* VFeCo4Ga2 in R-3m: DFT (r2SCAN) K0 196 GPa
* 1T-TiSe2 in P-3m1: OFR2, Reuss's bound, as under hydrostatic pressure K0 25 GPa
* MgFePd2 in Pmmm: PET-OMat-S (machine-learned potential) (remark: not the ground state) K0 118 GPa
* Na4Mg2CrSiO8 in P1: r2SCAN+U K0 76 GPa
* Y2Cu3Zn in Cm: DFT-PBEsol K0 90 GPa
* Ba16YZr7O32 in P4/mmm: DFT (r2SCAN) K0 112 GPa
* Hg3BeS2Se2 in Cmm2: DFT-PBEsol K0 61 GPa
* Ti6ON5 in C2/m: DFT (r2SCAN) K0 277 GPa
* MnCoB2 in Pmn2_1: DFT (r2SCAN) K0 259 GPa
* TcIn15Al16Sb31Se in Cm: r2SCAN+rVV10 K0 51 GPa
* Mn2VSe3 in P2_1/m: r2SCAN+rVV10 K0 27 GPa
* Ag6Si2O7 in P2/c: DFT (r2SCAN) K0 84 GPa
* Rb2Te3 in Pnma: r2SCAN+rVV10 K0 16 GPa
* MgCoGa2 in I4/mmm: r2SCAN+rVV10 K0 90 GPa
* Co3PdTe8 in C2/m: r2SCAN+rVV10 K0 52 GPa
* Zr6CoCu in I4/mmm: DFT (r2SCAN) K0 106 GPa
* Ba2Ag3Au in Fmmm: DFT (r2SCAN) K0 40 GPa
* BaSrW2O8 in I-4m2: DFT-PBEsol K0 62 GPa
* 2H-zinc sulfide: rVV10 K0 70 GPa [lab value: bulk modulus = 76.4 GPa (single crystal)]
* Li2SO4·H2O in P2_1: DFT (r2SCAN) K0 31 GPa [lab value: bulk modulus = 25.4 GPa (single crystal, 298 K, Reuss value from measured single-crystal elastic constants)]
* Ag2AuGaF6 in C2/m: DFT (r2SCAN) K0 56 GPa
* C9H14O5 in P2_1: r2SCAN+rVV10 K0 12 GPa
* Ni6Ge2Sb in P-62m: DFT (r2SCAN) K0 168 GPa
* LiSc5Zr3N9 in Cm: DFT (r2SCAN) K0 211 GPa